Calculated properties

formula & space group & case & observed & method & remark & result \\
\hline
Cd$_2$Se$_3$Zn & I$\bar{4}$m2, No. 119 & at 1.5 GPa & Cd2Se3Zn (alloy, P63mc) at ambient pressure: band gap = 1.99 eV (295 K, photoluminescence) & MS2 & - & computed direct band gap 1.083 eV \\
ZnO (zinc oxide) & F$\bar{4}$3m, No. 216 & +2.4% uniaxial strain along [001] & unstrained ZnO (zinc blende, F-43m): band gap = 3.27 eV & HSE06 & - & computed direct band gap 2.340 eV; E$_{strain}$ 1.442 meV/atom; uniaxial stress (+ tensile, − compressive) 1.693 GPa \\
SeS$_2$ (selenium disulfide) & C2, No. 5 & +1% uniaxial strain along [010] & - & HSE06+D3(BJ) & - & computed direct band gap 2.812 eV \\
Ge4S2SeTe & Cm & at 1.5 GPa & - & B3LYP & - & computed direct band gap 0.887 eV \\
Al$_5$AsSb$_4$ & R3m, No. 160 & +2% uniaxial strain along [1-100] & - & DD-r²SCANH+SOC & - & computed direct band gap 0.989 eV \\
AlN$_2$Sc & C2/m, No. 12 & - & - & HSE06 & - & computed direct band gap 2.839 eV \\
CsKMg$_4$Na$_2$P$_4$ & I4mm, No. 107 & - & - & HSE06 & - & computed direct band gap 1.964 eV \\
SrZn2O3 & Immm & - & - & HSEsol & - & computed direct band gap 3.690 eV; hole conductivity effective mass (directional harmonic mean) 0.952 m_0; G$_H$ 64.88 GPa; isotropic Young's modulus in the Voigt–Reuss–Hill (VRH) scheme 168.8 GPa; polycrystalline Poisson's ratio ν (Hill average) 0.301; longitudinal wave speed c$_L$ in a polycrystal 6.084 km s⁻¹ \\
MgZn3SSe3 & P3m1 & (11-20) surface, 4.0 Å film & - & HSE06 & - & computed direct band gap 3.926 eV \\
Si$_3$Sn & P3m1, No. 156 & -1% uniaxial strain along [0001] & - & evGW@r²SCAN & doubtful & computed direct band gap 0.786 eV \\
C15H10O2 & P-1 & at 3 GPa & - & HSE06+D3 & - & computed direct band gap 2.291 eV \\
Ag$_2$GaInSe$_4$ & I$\bar{4}$, No. 82 & - & AgGa0.5In0.5Se2 (alloy, I-42d): band gap = 1.4 eV (optical transmission edge) & SOGGA & - & computed direct band gap 1.565 eV \\
AgCNO & R3m, No. 160 & on the lattice of NaNCO & - & HSE06 & - & computed direct band gap 3.165 eV \\
TiMnRhGe & F-43m & +1.6% biaxial strain in the (001) plane & - & HSE06 & - & computed direct band gap 1.369 eV; E$_{strain}$ 8.728 meV/atom; half-trace of the in-plane stress tensor (compression negative) 6.571 GPa \\
LaNbO4 & I41/amd & on the lattice of LuNbO4 & LaNbO4 (C2/c): optical gap = 4.35 eV (from a fit that allows for excitons, at an unstated temperature, by diffuse reflectance, on a powder) & SCAN & - & computed direct band gap 4.985 eV \\
chalcopyrite silver aluminum selenide & I$\bar{4}$2d, No. 122 & at 1 GPa & AgAlSe2 (chalcopyrite, I-42d) at ambient pressure: band gap = 2.55 eV & HISS+SOC & - & computed direct band gap 2.786 eV \\